DFT results

| Formula | Symmetry | System | Method | Remark | Result | experiment |
|---|---|---|---|---|---|---|
| tetragonal VIr | P4/mmm | at the lattice parameters of VNi | PET-OMat-S (machine-learned potential) | - | lowest q = 0 optical phonon frequency ν_opt (minus sign if imaginary) 230.7 cm⁻¹ | - |
| tetragonal C₄H₁₂F₂CuN₂₀ | P4nc | - | rVV10 | - | lowest q = 0 optical phonon frequency ν_opt (minus sign if imaginary) 46.30 cm⁻¹ | - |
| rhombohedral Al₅PBi₂Sb₂ | R3m | - | LDA | - | lowest q = 0 optical phonon frequency ν_opt (minus sign if imaginary) 30.27 cm⁻¹ | - |
| orthorhombic Pt₄AgTiCu₄ | Pmmm | external pressure of 10 GPa | r2SCAN | - | lowest q = 0 optical phonon frequency ν_opt (minus sign if imaginary) 47.29 cm⁻¹ | - |
| tetragonal BeLiVO₄ | I4̄ | - | LDA | - | lowest q = 0 optical phonon frequency ν_opt (minus sign if imaginary) 223.9 cm⁻¹; average high-frequency dielectric constant 3.618; static refractive index n(0) averaged over directions 1.902; extraordinary minus ordinary refractive index -0.016 | - |
| monoclinic HgBiOSe | C2 | - | PBEsol | - | lowest q = 0 optical phonon frequency ν_opt (minus sign if imaginary) 22.45 cm⁻¹; static refractive index n(0) averaged over directions 3.501 | - |
| YZrIr2Al | I-4m2 | - | PBEsol | - | lowest q = 0 optical phonon frequency ν_opt (minus sign if imaginary) 88.05 cm⁻¹ | - |
| trigonal Cd₃Zn₃S₂Te₄ | P3m1 | - | r2SCAN | - | lowest q = 0 optical phonon frequency ν_opt (minus sign if imaginary) 20.22 cm⁻¹ | - |
| rhombohedral MgBeZn₂S₄ | R3m | - | PET-OMat-S (machine-learned potential) | - | lowest q = 0 optical phonon frequency ν_opt (minus sign if imaginary) 58.31 cm⁻¹; mean phonon thermal conductivity κ_ph at a temperature of 300 K 8.825 W/(m K); κ_lat ⊥ c at 300 K 10.57 W/(m K); c-axis component of the lattice thermal conductivity tensor at 300 K 5.335 W/(m K); mean κ_lat of the monoisotopic crystal at T = 300 K 9.202 W/(m K) | - |
| trigonal Pb₂CdI₆ | P3̄1m | - | PET-OMAD-S+D3(BJ) (machine-learned potential) | - | lowest q = 0 optical phonon frequency ν_opt (minus sign if imaginary) 11.66 cm⁻¹ | - |
| rhombohedral YGaCO | R3̄m | at the lattice parameters of YAlCO | HSE06 | - | lowest q = 0 optical phonon frequency ν_opt (minus sign if imaginary) 94.42 cm⁻¹ | - |
| tetragonal Ni₂In₂SnSb | P4̄m2 | - | MACE-MPA-0 (machine-learned potential) | - | lowest q = 0 optical phonon frequency ν_opt (minus sign if imaginary) 63.79 cm⁻¹ | - |
| monoclinic Mg₂ScPd₂ | C2/m | - | HSE06 | - | lowest q = 0 optical phonon frequency ν_opt (minus sign if imaginary) 82.75 cm⁻¹ | - |
| tetragonal IrPt₄Al₅ | P4/mmm | - | HSE06 | - | lowest q = 0 optical phonon frequency ν_opt (minus sign if imaginary) 41.65 cm⁻¹ | - |
| full-Heusler MnRh₂Ge | - | - | r2SCAN | - | lowest q = 0 optical phonon frequency ν_opt (minus sign if imaginary) 181.0 cm⁻¹ | - |
| tetragonal K₂SrSnTe₄ | I4̄2m | -1.5% [100] uniaxial strain | r2SCAN | - | lowest q = 0 optical phonon frequency ν_opt (minus sign if imaginary) 50.93 cm⁻¹ | - |
| tetragonal BaGa₂O₄ | I4₁/a | - | HISS+SOC | - | lowest q = 0 optical phonon frequency ν_opt (minus sign if imaginary) -87.53 cm⁻¹ | - |
| cubic Si | Ia3̄ | - | PBEsol | metallic, and in good metals electrons carry most of the heat; the lattice part leaves out scattering by electrons, so may be too high | lowest q = 0 optical phonon frequency ν_opt (minus sign if imaginary) 149.4 cm⁻¹; mean phonon thermal conductivity κ_ph at a temperature of 300 K 14.49 W/(m K); mean κ_lat of the monoisotopic crystal at T = 300 K 14.71 W/(m K) | thermal conductivity = 20 W/(m K) (polycrystal, 300 K, measured total) |
| α-PbO2 | Pbcn | +2.4% shear strain between [001] and [100] | r2SCAN | - | lowest q = 0 optical phonon frequency ν_opt (minus sign if imaginary) 82.27 cm⁻¹ | - |
| Cs3RbPd2Te4 | C2 | - | PBEsol | - | lowest q = 0 optical phonon frequency ν_opt (minus sign if imaginary) 34.74 cm⁻¹ | - |
| rhombohedral Cd₃Zn₄Te₇ | R3m | - | PET-OMat-S (machine-learned potential) | - | lowest q = 0 optical phonon frequency ν_opt (minus sign if imaginary) 18.92 cm⁻¹; mean phonon thermal conductivity κ_ph at a temperature of 300 K 3.697 W/(m K); κ_lat ⊥ c at 300 K 3.907 W/(m K); c-axis component of the lattice thermal conductivity tensor at 300 K 3.278 W/(m K); mean κ_lat of the monoisotopic crystal at T = 300 K 3.763 W/(m K) | - |
| rhombohedral SrAg₂Ga | R3̄m | -1.6% [11̄00] uniaxial strain | HSE06 | - | lowest q = 0 optical phonon frequency ν_opt (minus sign if imaginary) 44.79 cm⁻¹ | - |
| MgGa2O3Se | P1 | - | PBEsol | - | lowest q = 0 optical phonon frequency ν_opt (minus sign if imaginary) 120.9 cm⁻¹; average high-frequency dielectric constant 4.400; static refractive index n(0) averaged over directions 2.098 | - |
| orthorhombic Ir₂CuNiAl₄ | C222 | - | r2SCAN | - | lowest q = 0 optical phonon frequency ν_opt (minus sign if imaginary) 98.32 cm⁻¹ | - |
| orthorhombic AgCuAl₂ | Pmmm | - | LDA | - | lowest q = 0 optical phonon frequency ν_opt (minus sign if imaginary) 59.11 cm⁻¹ | - |
| tetragonal Ca₂RuZnO₆ | I4/m | - | PBEsol | - | lowest q = 0 optical phonon frequency ν_opt (minus sign if imaginary) -133.2 cm⁻¹ | - |
| ilmenite-type ZnSiO₃ | - | external pressure of 2.5 GPa | r2SCAN | - | lowest q = 0 optical phonon frequency ν_opt (minus sign if imaginary) 152.7 cm⁻¹; average high-frequency dielectric constant 3.525; static refractive index n(0) averaged over directions 1.877; extraordinary minus ordinary refractive index 0.023 | ZnSiO3 (amorphous) at ambient pressure: refractive index = 1.65 (at 589 nm) |
| rhombohedral ordered In₀.₈Ga₀.₂P | R3m | - | PET-MAD-S 1.6 (machine-learned potential) | - | lowest q = 0 optical phonon frequency ν_opt (minus sign if imaginary) 40.05 cm⁻¹; mean phonon thermal conductivity κ_ph at a temperature of 300 K 35.01 W/(m K); κ_lat ⊥ c at 300 K 37.92 W/(m K); mean κ_lat of the monoisotopic crystal at T = 300 K 35.34 W/(m K) | - |
| trigonal ordered Ba₀.₅Ca₀.₅CdAg | P3̄m1 | - | PBEsol | - | lowest q = 0 optical phonon frequency ν_opt (minus sign if imaginary) 58.90 cm⁻¹; phonon-limited basal-plane resistivity at 300 K 18.45 micro-ohm cm; c-axis electron-phonon resistivity at 300 K 47.01 micro-ohm cm; EPC constant λ 0.358; conduction-electron mean free path at 300 K 7.078 nm | - |
| trigonal ordered TaSnS₃.₅Se₀.₅ | P3m1 | - | rVV10 | - | lowest q = 0 optical phonon frequency ν_opt (minus sign if imaginary) 17.84 cm⁻¹ | - |
| β1-Cu3Al | Fm-3m | +1.5% uniaxial strain along [111] | AM05 | - | lowest q = 0 optical phonon frequency ν_opt (minus sign if imaginary) 153.2 cm⁻¹ | - |
| Ga2Al2P3Sb | C2 | - | PBEsol | - | lowest q = 0 optical phonon frequency ν_opt (minus sign if imaginary) 86.95 cm⁻¹ | - |